First-principles data

SrLa4Zn5 (No. 123) was studied in DFT (r2SCAN), where its mean Bader basin volume V_Bader of Sr equals 21.8 Å³, its mean Bader basin volume V_Bader of La equals 25.9 Å³ and its mean Bader basin volume V_Bader of Zn equals 28.9 Å³. Within r2SCAN+rVV10, Cs3Pb2PaSe6 (No. 12) is found to have a minimum Pa–Se interatomic distance of 2.79 Å, a minimum Pb–Se interatomic distance of 3.07 Å and a minimum Cs–Se interatomic distance of 3.53 Å. ScZrSe3 (C2/m) was studied in DFT (r2SCAN), where its intraband plasma frequency equals 3.20 eV, its rms band velocity at the Fermi level equals 4.96 ×10⁵ m/s, its product of resistivity and mean free path equals 24.2 ×10⁻¹⁶ Ω m², its minimum plasma energy ħω_p equals 2.43 eV, its largest intraband plasma frequency equals 3.90 eV and its resistivity scaling figure of merit ρλ for the best axis equals 16.0 ×10⁻¹⁶ Ω m². Within PBE0, a complex of an oxygen monovacancy and a tin-on-gallium substitution in IGZO (No. 10) (an ordered alloy) is found to have a transition level ε(3+/+) measured from the VBM of 1.49 eV. Within r2SCANh, Ge2MoN4 (No. 194) is found to have a formation energy from the elements of -0.35 eV atom⁻¹. Within rev-vdW-DF2, double perovskite barium magnesium tungstate (No. 225) is found to have a formation energy from the elements of -2.96 eV atom⁻¹. RbLiHgSe2 (No. 119) was studied in DFT (r2SCAN), where its reciprocal of the direction-averaged inverse hole effective mass equals 0.389 mₑ, its Hill-averaged shear modulus GH equals 12.52 GPa, its Hill Young's modulus EH equals 32.07 GPa, its C11 equals 55.86 GPa and its C12 equals 8.74 GPa. Within MS0, the (100) surface of YZrAs (P4/nmm) (6.1 Å film) is found to have a work function of 3.58 eV. Within hybrid DFT (HSE06), Pb4SBr6 (Cm) is found to have a computed energy band gap of 2.87 eV. Within vdW-DF-C09, KNaTa2O6 (Amm2) (remark: doubtful) is found to have an electron band mass of 0.39 mₑ. cristobalite silica (No. 92) was studied in DFT (r2SCAN), where its elastic tensor component C11 equals 57.7 GPa, its elastic tensor component C12 equals 4.4 GPa, its elastic tensor component C13 equals -9.0 GPa, its elastic tensor component C33 equals 46.4 GPa, its elastic tensor component C44 equals 75.2 GPa and its elastic tensor component C66 equals 27.8 GPa. When it is measured, the C11 is 59.4 GPa (single crystal, Brillouin scattering), the C12 is 3.8 GPa (single crystal, Brillouin scattering), the C13 is -4.4 GPa (Brillouin scattering), the C33 is 42.4 GPa (Brillouin scattering), the C44 is 67.2 GPa (single crystal, Brillouin scattering) and the C66 is 25.7 GPa (Brillouin scattering). Within hybrid DFT (HSE06), NiFe3O6 (No. 65) (-3% uniaxial strain along [001]) is found to have a volume of 10.2 Å³ per atom. LiSbTeO6 (No. 163) was studied in DFT (r2SCAN), where its (Vxx − Vyy)/Vzz at the Te site equals 0.00, its electric field gradient (EFG) Vzz at oxygen nuclei equals -11.3 ×10²¹ V/m², its (Vxx − Vyy)/Vzz at the O site equals 0.89, its magnitude of the O quadrupole coupling constant equals 6.99 MHz and its highest O NQR frequency equals 1.88 MHz. Within DFT-PBEsol, Mn3Au4In (No. 139) (remark: not the ground state) is found to have a volume of 16.5 Å³ per atom. Within r2SCAN with HSE06 band edges, the Os–CdSe(0001) interface (remark: this method failed a lab check: a barrier's change between two contacts on one III–V crystal; this method failed a lab check: a barrier's change between two nitrides or other such compounds on Si or Ge) is found to have an n-SBH of -0.291 eV and a p-SBH of 1.71 eV. Within DFT (r2SCAN), Mg3P2 (P-3m1) is found to have a convex hull distance ΔE_hull of 38 meV/atom, an atomisation energy per atom of 3.17 eV atom⁻¹ and a density of 2.30 g/cm^3. When Mg3P2 (Ia-3) is measured, the density is 2.02 g/cm³. BaCu2Te2 (Fddd) was studied in r2SCAN+rVV10, where its volume equals 26.8 Å³ per atom. Within r2SCAN+rVV10, LiAgBr3 (Cc) is found to have a real part of the dielectric function at 633 nm of 0.45 and an imaginary dielectric function ε2(633 nm) of 3.4. CdCl2-type NiCl2 (R-3m) was studied in r2SCAN+U+rVV10 and HSE06, where its static dielectric constant equals 5.3. BaZrSnO5 (No. 166) was studied in DFT (r2SCAN), where its formation energy from the elements equals -2.90 eV atom⁻¹. Within DFT (r2SCAN), Ta6W3Mo (P21/m) is found to have a density of electronic states at εF of 0.88 per eV per atom. A (110)-oriented surface of ZrCu2Ga (No. 225) (6.5 Å film) was studied in hybrid DFT (HSE06), where its computed energy band gap equals 0.00 eV. Li2BaSi (No. 59) was studied in DFT (r2SCAN), where its onset of interband transitions equals 0.58 eV, its absorptance averaged over the solar spectrum in the opaque limit equals 58 %, its visible light transmission (VLT) through a 10 nm film equals 29 %, its energy width ΔE of the hyperbolic window equals 0.00 eV and its average imaginary part of the interband relative permittivity (800–2500 nm) equals 5.5. La4MnOS6 (No. 186) was studied in DFT (r2SCAN), where its largest local moment equals 4.25 μB, its spontaneous magnetization equals 0.00 T and its energy of the lowest non-ferromagnetic order relative to the ferromagnetic state equals -29 meV per magnetic atom.